Simulation summary

PdTi4Se8 (space group R-3m) | r2SCAN (remark: metallic, and in good metals electrons carry most of the heat) | Pugh ratio (K/G): 4.13 | vl: 3.48 km s⁻¹ | shear sound velocity: 1.49 km s⁻¹ | average elastic wave velocity vm: 1.68 km s⁻¹ | Debye characteristic temperature: 178 K | minimal lattice thermal conductivity (k_min): 0.46 W/m-K
Ag7NiF12 (space group R-3) | r²SCAN+U (remark: metallic, and in good metals electrons carry most of the heat) | Pugh ratio (K/G): 2.89 | vl: 2.79 km s⁻¹ | shear sound velocity: 1.36 km s⁻¹ | average elastic wave velocity vm: 1.52 km s⁻¹ | Debye characteristic temperature: 166 K | minimal lattice thermal conductivity (k_min): 0.41 W/m-K
Sr4Hf3TiO12 (space group P-1) | r2SCAN | Pugh ratio (K/G): 1.81 | vl: 6.47 km s⁻¹ | shear sound velocity: 3.65 km s⁻¹ | average elastic wave velocity vm: 4.06 km s⁻¹ | Debye characteristic temperature: 511 K | minimal lattice thermal conductivity (k_min): 1.4 W/m-K
Ni4Ta (space group I4/m) | r2SCAN (remark: metallic, and in good metals electrons carry most of the heat) | Pugh ratio (K/G): 2.92 | vl: 5.40 km s⁻¹ | shear sound velocity: 2.62 km s⁻¹ | average elastic wave velocity vm: 2.94 km s⁻¹ | Debye characteristic temperature: 386 K | minimal lattice thermal conductivity (k_min): 1.1 W/m-K
CaY2S3 (space group P-3m1) | r2SCAN (remark: metallic, and in good metals electrons carry most of the heat) | Pugh ratio (K/G): 1.71 | vl: 6.08 km s⁻¹ | shear sound velocity: 3.48 km s⁻¹ | average elastic wave velocity vm: 3.87 km s⁻¹ | Debye characteristic temperature: 413 K | minimal lattice thermal conductivity (k_min): 0.93 W/m-K
Ga6Ni4Ca (space group P-6m2) | r2SCAN (remark: metallic, and in good metals electrons carry most of the heat) | Pugh ratio (K/G): 2.34 | vl: 5.09 km s⁻¹ | shear sound velocity: 2.66 km s⁻¹ | average elastic wave velocity vm: 2.97 km s⁻¹ | Debye characteristic temperature: 362 K | minimal lattice thermal conductivity (k_min): 0.97 W/m-K
La6RuAg5 (space group Cmmm) | r2SCAN (remark: metallic, and in good metals electrons carry most of the heat) | Pugh ratio (K/G): 4.66 | vl: 3.11 km s⁻¹ | shear sound velocity: 1.27 km s⁻¹ | average elastic wave velocity vm: 1.44 km s⁻¹ | Debye characteristic temperature: 143 K | minimal lattice thermal conductivity (k_min): 0.35 W/m-K
Mo2RhCsO8 (space group P-3m1) | r2SCAN | Pugh ratio (K/G): 1.71 | vl: 3.83 km s⁻¹ | shear sound velocity: 2.20 km s⁻¹ | average elastic wave velocity vm: 2.44 km s⁻¹ | Debye characteristic temperature: 272 K | minimal lattice thermal conductivity (k_min): 0.64 W/m-K
In4PtRhSr2 (space group Amm2) | r2SCAN (remark: metallic, and in good metals electrons carry most of the heat) | Pugh ratio (K/G): 2.00 | vl: 3.48 km s⁻¹ | shear sound velocity: 1.90 km s⁻¹ | average elastic wave velocity vm: 2.12 km s⁻¹ | Debye characteristic temperature: 218 K | minimal lattice thermal conductivity (k_min): 0.48 W/m-K
La2Rh6P (space group Fm-3m) | r2SCAN (remark: metallic, and in good metals electrons carry most of the heat) | Pugh ratio (K/G): 4.20 | vl: 4.58 km s⁻¹ | shear sound velocity: 1.95 km s⁻¹ | average elastic wave velocity vm: 2.20 km s⁻¹ | Debye characteristic temperature: 254 K | minimal lattice thermal conductivity (k_min): 0.71 W/m-K
Cu2PtRh (space group C2/m) | r2SCAN (remark: metallic, and in good metals electrons carry most of the heat) | Pugh ratio (K/G): 2.53 | vl: 4.97 km s⁻¹ | shear sound velocity: 2.52 km s⁻¹ | average elastic wave velocity vm: 2.83 km s⁻¹ | Debye characteristic temperature: 356 K | minimal lattice thermal conductivity (k_min): 1.0 W/m-K
PaCa2Li3S6 (space group C2/m) | r2SCAN | Pugh ratio (K/G): 1.78 | vl: 4.50 km s⁻¹ | shear sound velocity: 2.55 km s⁻¹ | average elastic wave velocity vm: 2.84 km s⁻¹ | Debye characteristic temperature: 306 K | minimal lattice thermal conductivity (k_min): 0.70 W/m-K
C28H24N2O2S (space group C2) | r²SCAN+rVV10 | Pugh ratio (K/G): 3.73 | vl: 3.41 km s⁻¹ | shear sound velocity: 1.51 km s⁻¹ | average elastic wave velocity vm: 1.71 km s⁻¹ | Debye characteristic temperature: 241 K | minimal lattice thermal conductivity (k_min): 0.80 W/m-K
defect chalcopyrite zinc indium selenide | r²SCAN+rVV10 | Pugh ratio (K/G): 1.92 | vl: 3.47 km s⁻¹ | shear sound velocity: 1.93 km s⁻¹ | average elastic wave velocity vm: 2.15 km s⁻¹ | Debye characteristic temperature: 214 K | minimal lattice thermal conductivity (k_min): 0.46 W/m-K
Al2CaSiO6 (space group Cc) | r2SCAN | Pugh ratio (K/G): 1.64 | vl: 8.79 km s⁻¹ | shear sound velocity: 5.10 km s⁻¹ | average elastic wave velocity vm: 5.66 km s⁻¹ | Debye characteristic temperature: 768 K | minimal lattice thermal conductivity (k_min): 2.2 W/m-K [experiment: Al2CaSiO6 (alloy, C2/c): Debye temperature 820 K (calorimetric, T^3 law applied to the lowest-temperature adiabatic heat capacities)]
HoNaSe2 (space group R-3m) | r²SCAN+rVV10 | Pugh ratio (K/G): 1.48 | vl: 3.86 km s⁻¹ | shear sound velocity: 2.31 km s⁻¹ | average elastic wave velocity vm: 2.55 km s⁻¹ | Debye characteristic temperature: 261 K | minimal lattice thermal conductivity (k_min): 0.55 W/m-K
Mn5MgO7F (space group R3m) | r²SCAN+U | Pugh ratio (K/G): 2.85 | vl: 6.89 km s⁻¹ | shear sound velocity: 3.37 km s⁻¹ | average elastic wave velocity vm: 3.79 km s⁻¹ | Debye characteristic temperature: 500 K | minimal lattice thermal conductivity (k_min): 1.5 W/m-K
Ba2NiAs2 (space group C2/m) | r²SCAN+rVV10 (remark: metallic, and in good metals electrons carry most of the heat) | Pugh ratio (K/G): 1.76 | vl: 3.89 km s⁻¹ | shear sound velocity: 2.21 km s⁻¹ | average elastic wave velocity vm: 2.46 km s⁻¹ | Debye characteristic temperature: 244 K | minimal lattice thermal conductivity (k_min): 0.51 W/m-K
Nb2V2W3 (space group C2/m) | r2SCAN (remark: metallic, and in good metals electrons carry most of the heat) | Pugh ratio (K/G): 3.68 | vl: 4.99 km s⁻¹ | shear sound velocity: 2.23 km s⁻¹ | average elastic wave velocity vm: 2.51 km s⁻¹ | Debye characteristic temperature: 299 K | minimal lattice thermal conductivity (k_min): 0.84 W/m-K
GaZrHf (space group Fmmm) | r2SCAN (remark: metallic, and in good metals electrons carry most of the heat) | Pugh ratio (K/G): 1.80 | vl: 4.68 km s⁻¹ | shear sound velocity: 2.64 km s⁻¹ | average elastic wave velocity vm: 2.94 km s⁻¹ | Debye characteristic temperature: 323 K | minimal lattice thermal conductivity (k_min): 0.75 W/m-K
BaO3 (space group Aea2) | r2SCAN | Pugh ratio (K/G): 2.97 | vl: 4.11 km s⁻¹ | shear sound velocity: 1.98 km s⁻¹ | average elastic wave velocity vm: 2.23 km s⁻¹ | Debye characteristic temperature: 259 K | minimal lattice thermal conductivity (k_min): 0.69 W/m-K
Sn2CoLa4 (space group I4/mmm) | r2SCAN (remark: metallic, and in good metals electrons carry most of the heat) | Pugh ratio (K/G): 1.90 | vl: 3.77 km s⁻¹ | shear sound velocity: 2.09 km s⁻¹ | average elastic wave velocity vm: 2.33 km s⁻¹ | Debye characteristic temperature: 219 K | minimal lattice thermal conductivity (k_min): 0.44 W/m-K
AlNbTa2 (space group P4/mmm) | r2SCAN (remark: metallic, and in good metals electrons carry most of the heat) | Pugh ratio (K/G): 2.38 | vl: 4.95 km s⁻¹ | shear sound velocity: 2.57 km s⁻¹ | average elastic wave velocity vm: 2.87 km s⁻¹ | Debye characteristic temperature: 330 K | minimal lattice thermal conductivity (k_min): 0.84 W/m-K
Rh2ZrMg (space group Fm-3m) | r2SCAN (remark: metallic, and in good metals electrons carry most of the heat) | Pugh ratio (K/G): 2.31 | vl: 5.58 km s⁻¹ | shear sound velocity: 2.92 km s⁻¹ | average elastic wave velocity vm: 3.27 km s⁻¹ | Debye characteristic temperature: 385 K | minimal lattice thermal conductivity (k_min): 1.0 W/m-K